First-principles data

compound & system & functional & result & observed \\
\hline
spinel magnesium orthogermanate & - & DFT-r2SCAN & atomic volume 10.0 Å³/atom & volume = 10.01 Å³/atom (diffraction) \\
HP1-silicon disulfide & at 4 GPa & HSE06+D3 & theoretical minimum vertical band gap 3.732 eV & - \\